{"compound": "LiPuSbS4", "space_group": "Imma, no. 74", "method": "r2SCAN+rVV10", "mean atomic volume [Å³/atom]": 24.6}
{"compound": "SnGe5C2", "space_group": "R3m", "system": "+0.75% biaxial strain in the (0001) plane", "method": "DFT-r2SCAN", "calculated band gap [eV]": 0.00}
{"compound": "Pt3Ag2Au", "space_group": "P-3m1, no. 164", "method": "DFT-r2SCAN", "formation enthalpy [eV/atom]": -0.04}
{"compound": "Ca4VBi5O13", "space_group": "Pm", "method": "PBE+U", "magnetic moment per atom [Bohr magnetons per atom]": 0.09}
{"compound": "zirconium diselenide (ZrSe2)", "space_group": "R-3m, no. 166", "method": "r2SCAN+rVV10", "G-modulus [GPa]": 16.7, "Young's modulus of elasticity [GPa]": 42.8, "Poisson's ratio": 0.28, "mass density [g/cm3]": 5.23, "B [GPa]": 26.6, "universal elastic anisotropy index": 11, "observed": "ZrSe2 (P-3m1): density 5.47 g/cm³"}
{"compound": "Sr2B5O9(OH)·H2O", "space_group": "P1, no. 1", "system": "H_i center, growth conditions giving the lowest defect formation energy", "method": "r2SCAN with HSE06 band edges", "E_form (EF at midgap) [eV]": 1.27}
{"compound": "ZrTeSe", "space_group": "P3m1, no. 156", "method": "DFT-HSE06", "calculated minimum vertical gap between the valence and conduction bands [eV]": 0.95, "calculated band gap in the presence of spin-orbit coupling [eV]": 0.00}
{"compound": "CrP2O7", "space_group": "P21", "method": "DFT-HSE06", "calculated minimum vertical gap between the valence and conduction bands [eV]": 2.09}
{"compound": "cubic Na(110) deposited on tetragonal Nb5Ge3(110), coincidence cell 3", "method": "r2SCAN+rVV10", "W_sep [J/m2]": 1.38, "shortest nearest-neighbor distance across the interface [Å]": 2.87, "contact potential difference Φ(Na) − Φ(Nb5Ge3) [eV]": -1.64}
{"compound": "Cr2Cu5Ga3", "space_group": "Pmmm, no. 47", "method": "DFT-r2SCAN", "mean atomic volume [Å³/atom]": 13.1}
{"compound": "Mo5Ru3Ni2", "space_group": "Cm, no. 8", "system": "under 10 GPa", "method": "DFT-r2SCAN", "maximum first-shell Ni–neighbour separation r_max [Å]": 2.912, "ΔV/V [%]": -3.358}
{"compound": "PdNi3GeSi", "space_group": "P3m1", "system": "(11-20) surface, 7.9 Å film", "method": "DFT-PBEsol", "calculated band gap [eV]": 0.00}
{"compound": "Mo2Ir5Pd", "space_group": "Amm2, no. 38", "method": "DFT-r2SCAN", "formation enthalpy [eV/atom]": -0.25}
{"compound": "Ca3HgI8", "space_group": "R-3m, no. 166", "method": "r2SCAN+rVV10", "convex hull distance ΔE_hull [meV/atom]": 23, "cohesive energy per atom [eV/atom]": 3.03, "mass density [g/cm3]": 4.69, "spin-orbit-corrected formation energy per atom [eV/atom]": -1.430}
{"compound": "huntite-type cerium scandium borate", "method": "r2SCAN+U", "Pugh's ratio B/G": 3.20, "longitudinal wave speed cL [km s⁻¹]": 7.74, "shear wave velocity [km s⁻¹]": 3.63, "mean sound velocity vm [km s⁻¹]": 4.09, "θD [K]": 546, "theoretical minimum κL [W/m·K]": 1.7}
{"compound": "Ta2Co", "space_group": "I4/mcm, no. 140", "method": "BEEF-vdW", "mean atomic volume [Å³/atom]": 15.6, "observed": "volume 15.49 Å³/atom (diffraction)"}
{"compound": "Ca3Ni6Sb4As2", "space_group": "Immm, no. 71", "method": "DFT-HSE06", "calculated band gap [eV]": 0.00}
{"compound": "MnB4", "space_group": "P21/c", "method": "vdW-DF2", "isotropic shear modulus [GPa]": 219, "Young's modulus (isotropic average) [GPa]": 502, "Poisson's ratio of a randomly oriented polycrystal": 0.149, "C11 [GPa]": 463, "C12 [GPa]": 72.5, "C13 [GPa]": 73.8}
{"compound": "ordered Sr0.5Ca0.5Te", "space_group": "R-3m, no. 166", "method": "r2SCAN+rVV10", "electric field gradient (EFG) Vzz at strontium nuclei [×10²¹ V/m²]": -0.39, "(Vxx − Vyy)/Vzz at the Sr site": 0.00, "absolute value of the nuclear quadrupole coupling constant of strontium [MHz]": 2.90, "highest nuclear quadrupole resonance frequency of strontium [MHz]": 0.483, "electric field gradient (EFG) Vzz at calcium nuclei [×10²¹ V/m²]": 0.155, "(Vxx − Vyy)/Vzz at the Ca site": 0.00}
{"compound": "RaCa2Sb2", "space_group": "P-3m1, no. 164", "method": "DD-r2SCANH", "calculated largest energy gap near the Fermi level [eV]": 2.275, "calculated E_LUMO − E_HOMO [eV]": 2.275}
{"compound": "CeCoCl6", "space_group": "P-1, no. 2", "method": "r2SCAN+U+rVV10", "convex hull distance ΔE_hull [meV/atom]": 61, "mass density [g/cm3]": 3.34}
{"compound": "Tl2BaFe3F12", "space_group": "C2/m, no. 12", "method": "DFT-HSE06", "max. abs. magnetic moment per Fe atom (within atomic spheres) [Bohr magnetons]": 4.08, "max. abs. magnetic moment per F atom (within atomic spheres) [Bohr magnetons]": 0.11}
{"compound": "AlSiO3(OH)", "space_group": "P21/c", "system": "at 600 K", "method": "DFT-r2SCAN", "κL along a [W/m·K]": 6.0, "LTC along the b-axis [W/m·K]": 5.9, "κph ∥ c [W/m·K]": 9.8}
{"compound": "thallium lead iodide (TlPbI3)", "space_group": "Cmcm, no. 63", "method": "HSE06+D3", "formation enthalpy [eV/atom]": -0.68}